At the DFT-PBE level, AgAl in P-6m2 shows a lowest optical phonon at the zone centre (negative if imaginary) of 125.6 cm⁻¹.
At the CHGNet 0.3.0 (machine-learned potential) level, fluorite-type AuGa2 (+1.2% uniaxial strain along [001]) shows a lowest optical phonon at the zone centre (negative if imaginary) of 43.77 cm⁻¹.
According to DFT-PBEsol, Mg3STe2 in I-4m2 has a lowest optical phonon at the zone centre (negative if imaginary) of 45.42 cm⁻¹, a mean electronic relative permittivity of 5.294, a mean lattice thermal conductivity at 300 K of 5.870 W/(m K), a lattice thermal conductivity across the c axis at 300 K of 6.940 W/(m K), a mean lattice thermal conductivity at 300 K with a single isotope of each element of 6.049 W/(m K) and a long-wavelength refractive index (mean over directions) of 2.301.
According to DFT-PBEsol, HfSiC2 in P3m1 (at 2 GPa) has a lowest optical phonon at the zone centre (negative if imaginary) of 160.4 cm⁻¹, a mean lattice thermal conductivity at 300 K of 40.75 W/(m K), a lattice thermal conductivity across the c axis at 300 K of 48.59 W/(m K), a lattice thermal conductivity along the c axis at 300 K of 25.06 W/(m K) and a mean lattice thermal conductivity at 300 K with a single isotope of each element of 41.81 W/(m K).
According to DFT (LDA), white tin (elemental tin) (at 1 GPa) has a lowest optical phonon at the zone centre (negative if imaginary) of 45.83 cm⁻¹.
According to SCAN, HfNiGe in F-43m has a lowest optical phonon at the zone centre (negative if imaginary) of 202.1 cm⁻¹.
At the DFT-PBEsol level, BaMg2Sb2 in P-3m1 (-1.6% biaxial strain in the (0001) plane) shows a lowest optical phonon at the zone centre (negative if imaginary) of 71.17 cm⁻¹, a mean lattice thermal conductivity at 300 K of 6.424 W/(m K), a lattice thermal conductivity across the c axis at 300 K of 6.370 W/(m K), a lattice thermal conductivity along the c axis at 300 K of 6.532 W/(m K) and a mean lattice thermal conductivity at 300 K with a single isotope of each element of 6.549 W/(m K).
Experimentally, unstrained ScAs (Fm-3m) has a resistivity of 219 μΩ cm (powder, 300 K, four-lead). At the DFT (r2SCAN) level, rocksalt scandium monoarsenide in Fm-3m (-2.4% biaxial strain in the (001) plane) shows a lowest optical phonon at the zone centre (negative if imaginary) of 221.0 cm⁻¹, a resistivity from phonons at 300 K (in the basal plane) of 13.82 μΩ cm, a resistivity from phonons at 300 K (along c) of 16.99 μΩ cm, an electron-phonon coupling constant λ of 0.102 and an electrons' mean free path at 300 K of 33.18 nm.